Cr2N (P-31m): calculated and measured properties

Cohesive energy: expt.: 4.78 eV per atom (hexagonal, atomization enthalpy at 298 K, thermochemical cycle) | calculated: RPA, on the r²SCAN structure 4.38 eV/atom; r²SCAN 4.35 eV/atom; r²SCAN+rVV10 4.58 eV/atom
Heat capacity at 300 K: expt.: 17.23 cal/(mol K) (heat capacity, 293 K); 17.3 cal/(mol K) (heat capacity, 298 K); 66.03 J/(mol K) (heat capacity, 298.15 K); 66 J/(mol K) (heat capacity, 298 K) | calculated: r²SCAN 60.9 J/(K mol Cr2N)
Young's modulus: expt.: 313.8 GPa (hexagonal) | calculated: r²SCAN 320 GPa
Thermal expansion at 300 K: expt.: 9.41 10⁻⁶/K (293 to 1373 K, porosity 6.1%) | calculated: r²SCAN 9.1 10⁻⁶/K
Lattice constant c: expt.: 4.429 Å; 4.472 Å (N sites partially disordered) | calculated: PBE+U 4.789 Å; MS2 4.495 Å; PBEsol 4.351 Å; r²SCAN 4.534 Å; r²SCAN-L 4.516 Å; PBE 4.457 Å; r²SCAN+D3 4.515 Å; revTPSS 4.479 Å; r²SCAN+D4 4.519 Å; BEEF-vdW 4.515 Å; LDA 4.319 Å; HSE06 4.625 Å; RPBE 4.526 Å; revPBE 4.511 Å
Formation energy: expt.: -105.4 kJ/mol, or -0.36426 eV/atom (formation enthalpy, 298 K); -114.22 kJ/mol, or -0.39461 eV/atom (formation enthalpy, 298 K); -30 kcal/mol, or -0.434 eV/atom (formation enthalpy, 298.15 K); -25.2 kcal/mol, or -0.364 eV/atom (formation enthalpy, hexagonal) | calculated: r²SCAN+D4 -0.485 eV/atom; LDA -0.682 eV/atom; MS2 -0.365 eV/atom; r²SCANh -0.363 eV/atom; optB86b-vdW -0.513 eV/atom; revTPSS -0.39 eV/atom; PET-OMat (a learned potential that was trained on PBE), at its own relaxed structure and not DFT's -0.404 eV/atom; PBE0 -0.265 eV/atom; PBE -0.392 eV/atom; AM05 -0.486 eV/atom; r²SCAN -0.437 eV/atom; PBEsol -0.543 eV/atom; rVV10 -0.366 eV/atom; BEEF-vdW, with its ensemble's spread -0.313 eV/atom
Density: expt.: 6.51 g/cm³ (hexagonal, theoretical density) | calculated: r²SCAN 6.26 g/cm³
Lattice thermal conductivity at 300 K: expt.: 21.7 W/(m K) (thermal conductivity, 293 K, zero porosity); 22 W/(m K) (thermal conductivity, 294 K, approximate value); 21.71 W/(m K) (thermal conductivity, 298 K) | calculated: r²SCAN 28 W/(m K)
Band gap: expt.: 0 eV (metallic, no gap) | calculated: PBE0 0.00 eV; AM05 0.00 eV; revTPSS 0.00 eV; PBE 0.00 eV; r²SCAN+D4 0.00 eV; HSE06 0.00 eV; r²SCAN 0.00 eV; HSEsol 0.00 eV; r²SCAN+D3 0.00 eV; optB86b-vdW 0.00 eV; PBEsol 0.00 eV; BEEF-vdW 0.00 eV; LDA 0.00 eV; SCAN 0.00 eV
Bulk modulus: expt.: 275 GPa (powder, synchrotron X-ray diffraction in a diamond anvil cell) | calculated: r²SCAN 178 GPa